First-principles data

When the boron interstitial in FeB-type TiSi [Pnma] is calculated with r2SCAN meta-GGA, the interstitial boron binding energy is -1.32 eV, the relaxation volume Ω$_{rel}$ of an interstitial boron atom is 6.5 Å3 and the difference in total cell magnetic moment (with minus without one interstitial B atom) is 0.00 Bohr magnetons.
When BeCdSi$_2$P$_4$ [I$\bar{4}$] is calculated with HSE06 hybrid DFT, the ε$_∞$ is 8.85, the index of refraction (n) is 2.97, the linear birefringence is 0.025, the reflectance in the transparent region below the gap is 0.247 and the electronic polarizability α$_e$ is 26.1 Å³ per formula unit.
We ran r2SCAN+rVV10 on Ba$_{11}$Nb$_6$S$_{28}$ [P1] and found that its E_above_hull is 0.0 meV/atom, its cohesive energy of the solid is 5.14 eV atom⁻¹ and its ρ is 4.30 g/cm^3.
We ran r2SCAN meta-GGA on Cu$_2$TiSn [P6$_3$/mmc] and found that its formation enthalpy is -0.12 eV atom⁻¹.
When RhSe$_2$ [Pnma] is calculated with DFT (PBEsol), the temperature coefficient of resistivity at 300 K is 0.36 % per K, the 77 K resistivity is 16 uOhm cm, the resistivity of a 8 nm nanowire along the most favorable of the three axes at 300 K is 140 uOhm cm, the current-weighted average electron MFP ⟨ℓ⟩ at 300 K is 5.4 nm, the Drude scattering time τ at 300 K is 18 fs and the electron thermal conductivity k$_e$ at 300 K (WF law) is 7.0 W/mK.
When YIrPdGe$_2$ [I$\bar{4}$m2] is calculated with r2SCAN meta-GGA, the EFG tensor eigenvalue V$_{zz}$ for Y is -1.93 ×10²¹ V/m², the quadrupole asymmetry parameter for yttrium is 0.00, the EFG tensor eigenvalue V$_{zz}$ for Pd is 2.90 ×10²¹ V/m², the quadrupole asymmetry parameter for palladium is 0.00, the Pd quadrupolar coupling constant C$_Q$ (absolute value) is 46.2 MHz and the highest ν$_{NQR}$(Pd) is 13.9 MHz.
We ran r2SCAN meta-GGA on Ca$_3$MoO$_6$ [P2$_1$/c] and found that its high-frequency dielectric constant ε$_∞$ (r2SCAN) is 4.40.
When CsCeSn$_2$Cl$_8$ [P$\bar{1}$] is calculated with r2SCAN+U shifted to the HSE06 gap, the real part of the refractive index at 589 nm with the electric field 42° off the a axis is 1.70, the refractive index (589 nm, 19° from c) is 1.75 and the principal refractive index at 589 nm (41° from b) is 1.77.
We ran r2SCAN meta-GGA on NaNdBr4 [P-1] and found that its ρ is 4.27 g/cm^3 and its energy relative to competing phases is 19 meV/atom.
When ZnLaAg$_2$ [R$\bar{3}$m] (on the lattice of MgLaAg2) is calculated with WC (remark: without LO-TO splitting), the highest-frequency Γ mode without LO–TO splitting is 152 cm^-1.
When LaPdAl3 [Pnma] is calculated with r2SCAN meta-GGA, the Pd quadrupolar coupling constant C$_Q$ (absolute value) is 25.6 MHz and the highest ν$_{NQR}$(Pd) is 7.53 MHz.
When YbAl$_3$(BO$_3$)$_4$ [R32] (at 300 K) is calculated with r2SCAN meta-GGA, the κ$_L$ along a is 5.4 W/mK, the b-axis lattice thermal conductivity is 5.4 W/mK and the LTC along the c-axis is 6.6 W/mK.
When an antimony-site vacancy in cubic CsK$_2$Sb is calculated with r2SCAN+rVV10 with HSE06 band edges, the ZPL energy for electron capture by the +2 charge state is 1.22 eV, the relaxation energy E$_{rel}$ (electron capture, initial charge +2) is 0.32 eV, the mean phonon energy of the q → q − 1 electron-capture transition with q = +2 is 11 meV, the S (Huang–Rhys, lower bound) for e⁻ capture at q = +2 is 28.5, the classical CC-diagram barrier to nonradiative electron trapping by a defect of charge +2 is 0.62 eV and the emission peak energy for radiative electron capture in charge state +2 is 0.90 eV.
We ran HSE06, as a correction to r2SCAN+rVV10 on the (101) HgCd$_2$S$_3$ surface [Cc] and found that its surface ionization energy (HSE06) is 6.36 eV and its surface electron affinity (EA) from the HSE06 hybrid functional is 4.79 eV.
When YbBr$_2$ [Pnnm] is calculated with r2SCAN meta-GGA, the cell volume per atom is 32.8 Å³ per atom. Experiment gives it a volume of 33.46 Å³/atom (diffraction).
When Rb$_6$Mn$_3$Br$_{14}$ [P3] is calculated with r2SCAN+U+rVV10, the electronic DOS at the Fermi energy is 0.27 per eV per atom.
We ran r2SCAN meta-GGA on La$_2$BiF$_{11}$ [Ibam] and found that its formation enthalpy is -3.31 eV atom⁻¹.
When BaSi6N8O [Imm2] (at 6 GPa) is calculated with r2SCAN meta-GGA, the static dielectric constant is 11.2.
When Rh$_2$Si [Pnma] is calculated with r2SCAN+rVV10, the shear modulus G is 86 GPa and the modulus of elasticity is 233 GPa.
We ran r2SCAN meta-GGA on TaFe2C [I4/mmm] and found that its highest magnetic moment on any atom is 2.57 Bohr magnetons, its saturation magnetization is 1.25 T, its spin polarization ratio at the Fermi energy (absolute value) is 11 % and its magnetic energy difference ΔE = E$_{other}$ − E$_{FM}$ (lowest-energy other order) is 53 meV per magnetic atom.
We ran r2SCAN meta-GGA on YCoBN [P4/nmm] and found that its EFG tensor eigenvalue V$_{zz}$ for Y is -2.83 ×10²¹ V/m², its quadrupole asymmetry parameter for yttrium is 0.00, its EFG tensor eigenvalue V$_{zz}$ for Co is 4.24 ×10²¹ V/m², its quadrupole asymmetry parameter for cobalt is 0.00, its Co quadrupolar coupling constant C$_Q$ (absolute value) is 43.0 MHz and its highest ν$_{NQR}$(Co) is 9.22 MHz.
When YNi$_6$Si$_6$ [P$\bar{4}$b2] is calculated with r2SCAN meta-GGA, the Y 4d PDOS per atom integrated over occupied states is 2.3, the centre of gravity of the occupied Y 4d states with respect to the Fermi energy is -3.36 eV, the Ni 3d PDOS per atom integrated over occupied states is 8.9, the centre of gravity of the occupied Ni 3d states with respect to the Fermi energy is -2.69 eV, the Si 3p PDOS per atom integrated over occupied states is 3.0 and the centre of gravity of the occupied Si 3p states with respect to the Fermi energy is -5.02 eV.
When Li2VO2F [C2/m] is calculated with HSE06 hybrid DFT, the calculated bandgap is 2.54 eV.
We ran r2SCAN meta-GGA on MgHf$_2$Au$_6$ [C2/m] and found that its (ρλ)_max (worst transport axis) is 28.0 ×10⁻¹⁶ Ω m².
When Ba2BiTaO6 [C2/m] (+2% uniaxial strain along [001]) is calculated with DFT (PBEsol) (remark: without LO-TO splitting), the highest-frequency Γ mode without LO–TO splitting is 750 cm^-1.
When Ba$_5$Sm$_8$Mn$_4$O$_{21}$ [I4/m] is calculated with r2SCAN+U, the bulk modulus is 120 GPa.
When CsPtO$_3$ [P6$_3$/mmc] is calculated with r2SCAN meta-GGA, the ⟨q$_{Bader}$⟩(Cs) is 0.91 e, the ⟨q$_{Bader}$⟩(Pt) is 1.70 e and the ⟨q$_{Bader}$⟩(O) is -0.87 e.
When Rb$_2$CuScCl$_6$ [Fm$\bar{3}$m] is calculated with r2SCAN+rVV10, the formation enthalpy is -2.09 eV atom⁻¹.
When ordered LaGe$_{0.5}$Si$_{0.5}$ [Pmc2$_1$] is calculated with r2SCAN meta-GGA, the formation enthalpy is -0.86 eV atom⁻¹.
When CsPbInF$_6$ [Imma] is calculated with r2SCAN meta-GGA, the formation enthalpy is -2.78 eV atom⁻¹.
We ran r2SCAN+U shifted to the HSE06 gap on Mn5(SO4)(OH)8 [P-1] and found that its zero-frequency electronic refractive index is 1.67, its ε$_∞$ is 2.78, its n(589 nm) is 1.69, its double refraction at long wavelengths is 0.006, its birefringence Δn at 589 nm is 0.006 and its reciprocal dispersive power is 48.
We ran r2SCAN meta-GGA on BaRh$_{12}$P$_6$ [R$\bar{3}$m] and found that its volume-specific absorption cross-section σ$_{abs}$/V of a small sphere in H₂O (400–700 nm) is 14 μm²/μm³ and its volume-specific absorption cross-section σ$_{abs}$/V of a small sphere in H₂O (700–1350 nm) is 6.2 μm²/μm³.